First-principles data

- BiAuO2 in P2_1/m, #11: GGA-PBEsol volume 17.1 Å³ per atom
- Ta2CaO6 in C2/m, #12: SevenNet-l3i5 (machine-learned potential) volume 14.2 Å³ per atom [measured: Ta2CaO6 (Pnma): volume = 12.41 Å³/atom (diffraction)]
- NaNd2RuO6 in P21/c, at 300 K: r²SCAN frequency below which heat is carried (50%) 48 cm-1, frequency below which heat is carried (90%) 140 cm-1
- Ni5Mn3 in Cmmm, #65: GGA-PBEsol net moment 1.63 μB per atom
- PtRuHf2 in Cmcm, #63: r²SCAN electrons per atom (filled shells, Hf 5d) 2.9, band centre from the Fermi level (filled shells, Hf 5d) -3.04 eV, electrons per atom (filled shells, Ru 4d) 7.4, band centre from the Fermi level (filled shells, Ru 4d) -2.56 eV, electrons per atom (filled shells, Pt 5d) 8.8, band centre from the Fermi level (filled shells, Pt 5d) -4.47 eV
- BaB4O7(101) slab in Pnma, #62, terminated by B2O3 over BaO2: r²SCAN surface energy 0.64 J/m²
- wurtzite BeSe, shear strain of +3% between the [1-100] and [11-20] directions: GGA-PBEsol energy relative to the unstrained cell 2.545 meV/atom, shear stress 1.606 GPa
- PtLa2BaO5 in P4/mbm, #127: a fit to the RPA's screening (on r2SCAN's bands) inverse range of the screening 1.41 Å⁻¹